DFT-HSE06 run on Ca4Bi1.467P0.533O (I4/mmm), random alloy finished: theoretical E_g (with SOC) = 1.14 eV, theoretical direct band gap = 1.82 eV, theoretical band gap bowing parameter = 0.11 eV, E_g bowing b including spin-orbit effects = 0.38 eV
DFT-HSE06 run on Na2SnO3 (C2/c) finished: theoretical VBM–CBM gap = 4.39 eV; vs measured: band gap 4.2 eV (powder, diffuse reflectance at room temperature)
DFT-r2SCAN run on CrAgO3F (C2/m, no. 12) finished: theoretical direct band gap = 1.73 eV
r2SCAN+rVV10 run on YbCaAsCl (R3m, no. 160) finished: barycentre of the filled part of the As 4p band referenced to the Fermi energy = -2.59 eV, electron occupation of the 3p subshell per chlorine atom = 5.5, barycentre of the filled part of the Cl 3p band referenced to the Fermi energy = -6.92 eV
r2SCAN+U run on CoCs2TeO6 (C2/m, no. 12) finished: m_e* along c = 2.9 m0
DFT-HSE06 run on ordered InSe0.5S0.5 (R3m, no. 160) finished: theoretical VBM–CBM gap = 0.62 eV
r2SCAN+DMFT at 600 K with a fixed double counting run on Sn7Co3Mn6 (R-3m, no. 166), double counting: fixed, kelvin: 600 finished: proportion of states on the magnetic ions at the poorer edge of the DMFT band gap, defined as 0 if the gap is absent or set by a broad band = 0.00 %
DFT-r2SCAN run on CuFe3Ti4 (P4/mmm, no. 123) finished: ρ = 6.49 g/cm3
DFT-r2SCAN run on SrMgSnP2O8 (P-1, no. 2) finished: C44 = 23.4 GPa, C55 = 28.1 GPa, C66 = 30.0 GPa, C14 = -1.6 GPa, C15 = -25.4 GPa, C16 = -15.1 GPa
DFT-r2SCAN run on CsScV2O7 (C2) finished: energy above the convex hull = 57 meV/atom, cohesive energy = 5.92 eV atom⁻¹, ρ = 3.16 g/cm3
r2SCAN+U+rVV10 run on MnCaTlCl5 (C2/c, no. 15) finished: Weiss temperature = -1.5 K
DFT-HSE06 run on ordered Sr0.5Ca0.5InAlTe4 (P422, no. 89) finished: conduction-band effective mass = 0.23 m0